Computed values

Calculations on TiGeSi2O8 (No. 71) (+0.8% equibiaxial strain in (001)) with optB88-vdW yield an energy relative to the unstrained structure of 2.585 meV atom⁻¹ and a direction-averaged in-plane stress σ_ip (positive for tension) of 5.562 GPa.
Calculations on substitutional nitrogen on the oxygen site in β-tellurium dioxide (No. 61) (Wyckoff 8c, x = 0.14, y = 0.17, z = 0.97, in the chemical potential limit that most favors the defect) with r2SCAN+rVV10 with HSE06 band edges yield a formation energy (charge +1, Fermi level at VBM) of 2.81 eV, a formation energy (charge 0, Fermi level at VBM) of 3.68 eV and a formation energy (charge -1, Fermi level at VBM) of 4.68 eV.
Calculations on Al3BN2As2 (P3m1) with MACE-MPA-0 (machine-learned potential) yield a Hill-averaged shear modulus G_H of 50.17 GPa, an E_VRH of 131.1 GPa, a C11 of 168.8 GPa, a C12 of 80.99 GPa, a C13 of 74.56 GPa and a C33 of 223.0 GPa.
Calculations on Cd2OS (I-42d) with r2SCAN + SOC (remark: The undoped crystal's own electrons and holes change the coefficient by 10 μV/K or more up to 10¹⁸ per cm³ at 600 K and up to 10¹⁹ at 900 K, and the second set's often at heavier doping and lower temperature too. Those values, of which some even have their sign reversed, hang on the gap, and on giving electrons and holes the same relaxation time. r2SCAN usually makes a gap too narrow. HSE06 gives these bands a gap of 1.33 eV) yield an undoped electrical conductivity over relaxation time along the a axis at 600 K of 0.0090 ×10¹⁸ per Ω m s, an undoped electrical conductivity over relaxation time along the a axis at 900 K of 0.15 ×10¹⁸ per Ω m s, a σ_cc/τ at zero doping and T = 600 K of 0.010 ×10¹⁸ per Ω m s and a σ_cc/τ at zero doping and T = 900 K of 0.16 ×10¹⁸ per Ω m s.
Calculations on a randomly mixed alloy of GaSe0.5Te0.5 (No. 194) with HSE06 yield a calculated band gap of 1.42 eV. Experiment gives GaTe0.5Se0.5 (alloy, monoclinic, C2/m) a band gap of 1.8 eV (nanostructure, photoluminescence).
Calculations on Mg2MnTiN4 (No. 10) with r²SCAN yield a pressure coefficient of the band gap dE_g/dP of -9.4 meV/GPa, a calculated slope of E_g versus the natural logarithm of volume of 2.03 eV, a calculated a_V (lowest direct gap) of 2.03 eV, a d(log moment)/d(log volume) of 0.52 and a bulk modulus of 215 GPa.
With r²SCAN, we obtain for Sc2Pd2CuAu (No. 38) (constrained to the Sc2Pd2AgAu lattice) a lowest q = 0 optical phonon frequency ν_opt (minus sign if imaginary) of 24.67 cm⁻¹.
With r²SCAN, we obtain for CaAlSiO4(OH) (P212121) a magnitude of C_Q(Al) of 8.85 MHz, a highest zero-field quadrupole resonance frequency of the Al nuclei of 2.40 MHz, an electric field gradient (EFG) V_zz at hydrogen nuclei of 2.11 ×10²¹ V/m², an electric field gradient asymmetry η at the hydrogen nucleus of 0.04, a magnitude of C_Q(H) of 0.145 MHz and a highest zero-field quadrupole resonance frequency of the H nuclei of 0.111 MHz.
Calculations on BaEu2ZnO5 (No. 62) with r²SCAN yield a valence-band effective DOS at 300 K of 2.5e+20 per cm³, a separation of the two highest valence bands in the VBM spin channel of 0.00 eV and an absolute energy difference between the majority- and minority-spin VBMs of 0.40 eV.
Calculations on Ti4O3F9 (No. 5) with PBEsol+U (remark: has imaginary modes) yield an ε_inf of 4.18, an index of refraction (n) of 2.04, a Δn of 0.663, an optical reflectivity at photon energies below E_g of 0.118, an electronic polarizability of 27.9 Å³ per formula unit and a frequency of the highest polar LO mode of 926 cm⁻¹.
Calculations on ordered Ba0.5Sr0.5Hg2 (No. 191) with r²SCAN yield a calculated SOC-corrected band gap of 0.00 eV.
With r2SCAN+rVV10, we obtain for Ba2RhCuN (No. 123) (remark: metallic, and in good metals electrons carry most of the heat) a Pugh ratio (K/G) of 2.15, a longitudinal sound velocity v_L of 4.07 km/s, a transverse sound velocity of 2.18 km/s, an average speed of sound of 2.44 km/s, a Debye temperature θ_D of 251 K and a lower limit of lattice thermal conductivity of 0.56 W/m-K.
Calculations on rock-salt PbSe (Fm-3m) with r2SCAN+rVV10 yield a calculated band gap of 0.56 eV. As measured, PbSe (Fm-3m) has a band gap of 0.27 eV (cubic, 300 K).
Calculations on PbMn2STe2 (No. 44) with r²SCAN (remark: not the ground state) yield a magnetization M of 1.67 Bohr magnetons per atom.
With r2SCAN+rVV10, we obtain for glassy germanium-silicon-tellurium-selenium (28 at.% Ge, 30 at.% Si, 5 at.% Te and 37 at.% Se) (remark: a learned potential made the glass) a volumetric mass density of 4.079 g cm⁻³, a Young's modulus of 41.051 GPa, an average atomic coordination of 3.140, an average bond length of 2.408 angstrom and a ΔE_form of -0.101 eV per atom.
Calculations on MnPd5Cu4 (No. 123) with r²SCAN yield a Mn 3d orbital occupancy per atom of 5.4, an occupied Mn 3d band center relative to the Fermi level of -3.22 eV, a Pd 4d orbital occupancy per atom of 9.5, an occupied Pd 4d band center relative to the Fermi level of -2.66 eV, a Cu 3d orbital occupancy per atom of 9.8 and an occupied Cu 3d band center relative to the Fermi level of -1.98 eV.
Calculations on KAg2AlF6 (No. 148) with r²SCAN yield an electric field gradient (EFG) V_zz at potassium nuclei of 1.58 ×10²¹ V/m², an electric field gradient asymmetry η at the potassium nucleus of 0.00, a magnitude of C_Q(K) of 2.30 MHz, a highest zero-field quadrupole resonance frequency of the K nuclei of 1.15 MHz, an electric field gradient (EFG) V_zz at silver nuclei of 6.23 ×10²¹ V/m² and an electric field gradient asymmetry η at the silver nucleus of 0.00.
With r2SCAN+rVV10, we obtain for tin arsenide (No. 12) a ΔH_f of -0.08 eV per atom.
Calculations on a vertical WSe2/HfSSe heterostructure of monolayers with r2SCAN+rVV10 with HSE06 band edges (remark: this method failed a lab check: barrier for holes) yield a valence-band offset (bottom layer minus the top layer) of -0.932 eV.
With r²SCAN, we obtain for HfZr2Pd2 (P4/mbm) a magnitude of C_Q(Zr) of 7.21 MHz, a highest zero-field quadrupole resonance frequency of the Zr nuclei of 2.14 MHz, an electric field gradient (EFG) V_zz at palladium nuclei of 13.6 ×10²¹ V/m², an electric field gradient asymmetry η at the palladium nucleus of 0.06, a magnitude of C_Q(Pd) of 217 MHz and a highest zero-field quadrupole resonance frequency of the Pd nuclei of 65.0 MHz.
Calculations on La6Sb2TeSe3 (No. 12) with r2SCAN+rVV10 yield a DOS at E_F with SOC of 0.44 per eV per atom.
With r2SCAN with HSE06 band edges, we obtain for substitutional nitrogen on the sulfur site in PrHo3S6 (No. 11) (at (0.39, 0.25, 0.56) on a 2e lattice site) (remark: further charges may be stable; 4f levels left out) a transition level ε(0/-) measured from the VBM of 0.21 eV and a transition level ε(0/-) measured down from the CBM of 1.58 eV.
With r²SCAN, we obtain for Sr3GaAl3 (No. 12) an optical reflectivity R at 450 nm of 49 %, an optical reflectivity R at 550 nm of 50 %, an optical reflectivity R at 633 nm of 50 % and an optical reflectivity R at 650 nm of 50 %.
With r2SCAN+rVV10, we obtain for C4H6F4O2 (No. 14) a ⟨q_Bader⟩(C) of 0.85 e, a ⟨q_Bader⟩(H) of 0.27 e, a ⟨q_Bader⟩(O) of -1.18 e and a ⟨q_Bader⟩(F) of -0.67 e.
With r2SCAN+rVV10 shifted to the HSE06 gap, we obtain for lanthanum sulfide bromide (No. 14) an index of refraction at 589 nm approximately perpendicular to the bc-plane of 2.23, a principal index of refraction at λ = 589 nm with vibration direction 4° from c of 2.33 and a real part of the refractive index for E ∥ b at 589 nm of 2.34.
Calculations on CuZnRhO4 (Imma) (at 600 K) with r²SCAN yield a third-order force as a percentage of the second-order force for classical thermal displacements of 23, a percent of heat-carrying phonon scattering due to four-phonon processes of 9 and a percentage of lattice thermal conductivity from wave-like tunnelling of 5.
Calculations on Ca2VPt7P3 (No. 119) with r²SCAN yield a V spin moment magnitude (with SOC) of 1.89 μ_B.
With r2SCAN shifted to the HSE06 gap, we obtain for La4O3N2 (No. 12) a calculated E_onset − E_g of 0.66 eV, a direct optical absorption onset E_onset at 10 μm⁻¹ of 3.76 eV, a direct optical absorption coefficient α at λ = 589 nm of 0.00 per μm and an ideal solar cell efficiency for a 0.5 μm thick absorber with direct absorption only of 3.1 %.
With r2SCAN + SOC, we obtain for CB electrons in zirconium diselenide (No. 166) (remark: The undoped crystal's own electrons and holes change the coefficient by 10 μV/K or more up to 10¹⁹ per cm³ at 600 K and up to 10¹⁹ at 900 K, and the second set's often at heavier doping and lower temperature too. Those values hang on the gap, and on giving electrons and holes the same relaxation time. r2SCAN usually makes a gap too narrow. HSE06 gives these bands a gap of 0.71 eV) a thermoelectric power at 600 K and a carrier density of 1e+18 cm⁻³ of -206 μV/K, a thermoelectric power at 600 K and a carrier density of 1e+19 cm⁻³ of -409 μV/K, a thermoelectric power at 600 K and a carrier density of 1e+20 cm⁻³ of -236 μV/K and a thermoelectric power at 600 K and a carrier density of 1e+21 cm⁻³ of -88 μV/K.
With r²SCAN, we obtain for YAuAl (No. 189) a ⟨q_Bader⟩(Y) of 1.72 e, a ⟨q_Bader⟩(Au) of -2.69 e and a ⟨q_Bader⟩(Al) of 0.97 e.
Calculations on substitutional cobalt on the iron site in FePd3 (No. 194) (substituted fraction x = 1/6) with rMS-RPBEl yield an electronic density of states near the Fermi level (within about 0.4 eV) of 0.812 states/eV per atom, an electron spin polarization in an energy window around E_F of -39.55 %, a total spin magnetic moment of the cell of 24.25 μ_B and a maximum site-projected spin moment of 3.408 μ_B.
With r²SCAN, we obtain for CuPdO2 (No. 47) a mean atomic volume of 11.7 Å³ per atom.